Zr3NiRhAuAl3 (P-6) by r²SCAN → formation energy -0.79 eV atom⁻¹
BiSbSe3 (Pmn21) by BEEF-vdW → volume per atom 31.1 A^3/atom
Pb6S5 (C2/m) by HSE06 + SOC → S (undoped, 300 K) -13 uV/K, S (undoped, 600 K) -15 uV/K, S (undoped, 900 K) -9 uV/K
Ca3PtIn3Sn2 (#189) by r²SCAN → density of states at the Fermi energy including spin-orbit interaction 0.26 per eV per atom
MoCuAl2 (#65) by r²SCAN → principal EFG component Vzz at the Mo site -11.0 ×10²¹ V/m², ηQ(Mo) 0.17, size of the Mo NMR quadrupolar coupling CQ 5.83 MHz, position of the highest-frequency peak in the molybdenum NQR spectrum 1.74 MHz, principal EFG component Vzz at the Cu site -4.83 ×10²¹ V/m², ηQ(Cu) 0.00
Y15HfO24 (#5) by r²SCAN → density of states at the Fermi energy including spin-orbit interaction 0.11 per eV per atom, atomisation energy per atom including spin-orbit effects 7.21 eV atom⁻¹
LaCeBe26 (#209) by r²SCAN → lanthanum 5d density of states at the Fermi energy per eV per lanthanum atom 0.60, lanthanum 4f density of states at the Fermi energy per eV per lanthanum atom 0.043, cerium 5d density of states at the Fermi energy per eV per cerium atom 0.64, cerium 4f density of states at the Fermi energy per eV per cerium atom 2.43
MgTl2SiSe4 (I-42m), As substituting for Se, 1 in 16 by PBEsol → substitutional energy 1.87 eV
LiO (#136) by LDA → lowest Γ-point phonon frequency excluding acoustic modes (imaginary reported as negative) 98.69 cm⁻¹, average high-frequency dielectric constant 2.608, mean long-wavelength refractive index 1.615, ne − no -0.151
blödite-type Na2Mn(SO4)2·4H2O by r2SCAN+U → size of the Mn NMR quadrupolar coupling CQ 13.8 MHz, position of the highest-frequency peak in the manganese NQR spectrum 3.95 MHz, principal EFG component Vzz at the S site -1.03 ×10²¹ V/m², ηQ(S) 0.38, size of the S NMR quadrupolar coupling CQ 1.73 MHz, position of the highest-frequency peak in the sulfur NQR spectrum 0.887 MHz
Ba2Y2Mn4O11 (Cmmm) by r2SCAN+U → B/G 1.83, speed of sound (longitudinal) 6.57 km s⁻¹, transverse elastic wave velocity vt 3.70 km s⁻¹, average sound velocity 4.11 km s⁻¹, θ_Debye 530 K, lower limit of lattice thermal conductivity 1.5 W/m·K
CaCoSi (#129) by r2SCAN+rVV10 → principal EFG component Vzz at the Ca site -0.93 ×10²¹ V/m², ηQ(Ca) 0.00, size of the Ca NMR quadrupolar coupling CQ 0.913 MHz, position of the highest-frequency peak in the calcium NQR spectrum 0.196 MHz, principal EFG component Vzz at the Co site -3.19 ×10²¹ V/m², ηQ(Co) 0.00
orthorhombic BaH2 by PBE → lattice constant a 6.822 angstrom, b-axis length 4.157 angstrom; vs lab value: a = 6.792, b = 4.168, c = 7.858 Å (diffraction, on the paper's own axes)
Ce3Mn2N6 (#139) by HSE06 → calculated direct gap Eg^dir 0.51 eV
CrPSe2S2 (#12) by r2SCAN+rVV10 (remark: without scattering by spins) → lattice contribution to the thermal conductivity along a at room temperature (Boltzmann transport, r2SCAN functional) 8.02 W/m·K, lattice thermal conductivity along the b axis at room temperature (BTE, r2SCAN) 5.95 W/m·K, c-axis κ_lat at room temperature from first-principles Boltzmann transport (r²SCAN) 1.24 W/m·K, κL (avg., isotopically pure, 300 K, r2SCAN-BTE) 5.19 W/m·K, max. principal κL (300 K, BTE, r2SCAN) 8.03 W/m·K
P-3m1 ZrTe2(0001) on P63/mmc MoS2(0001) by r2SCAN+rVV10 with HSE06 band edges (remark: this method failed a lab check: a barrier's change between two metals on one substrate) → n-SBH 0.87 eV, p-SBH 0.57 eV
LaMgAg (#189) by r²SCAN → calculated electronic band gap 0.00 eV
KMn4As3 (#123) by r²SCAN → DOS within ~0.2 eV of EF 0.634 states/eV per atom, spin polarisation in the vicinity of the Fermi level -18.71 %, maximum local spin moment 4.129 μ_B
CaCdUF8 (#119) by r2SCAN+U → principal EFG component Vzz at the Ca site -1.26 ×10²¹ V/m², ηQ(Ca) 0.00, size of the Ca NMR quadrupolar coupling CQ 1.24 MHz, position of the highest-frequency peak in the calcium NQR spectrum 0.266 MHz, principal EFG component Vzz at the Cd site 1.90 ×10²¹ V/m², ηQ(Cd) 0.00
Hg5I2 (#12) by r2SCAN+rVV10 → mean Bader atomic volume of mercury 28.0 Å3, mean Bader atomic volume of iodine 39.3 Å3
Pr3Pd6Sb5 (#59), V_Pd[0], Wyckoff position 2b (0.25, 0.75, 0.48), in the Pd-rich limit by r²SCAN → unrelaxed defect formation energy 0.95 eV, change in total magnetic moment excluding 4f moments 0.0 μ_B
Ca2Zn7F18 (#2) by r²SCAN → per-atom electron population of the occupied Zn(3d) states 10, Zn 3d-band center vs. VBM (occupied states) -2.86 eV, per-atom electron population of the occupied F(2p) states 5.8, F 2p-band center vs. VBM (occupied states) -2.55 eV
Mg2Ir3Zn6 (#12) by r²SCAN → ħω_p (intraband, unscreened) 4.43 eV, minimum Drude plasma frequency over polarization directions 3.15 eV, energy of the lowest-lying plasmon 16.11 eV, −ε′/ε″ (633 nm) 0.02, αs (opaque sample) 43 %, luminous transmittance T_lum for a 10 nm thin film 33 %
Cu2GaAlTe4 (#121) by HSE06 + SOC → undoped conductivity σ divided by scattering time τ at 600 K 0.00079 ×10¹⁸ per Ω m s, undoped conductivity σ divided by scattering time τ at 900 K 0.027 ×10¹⁸ per Ω m s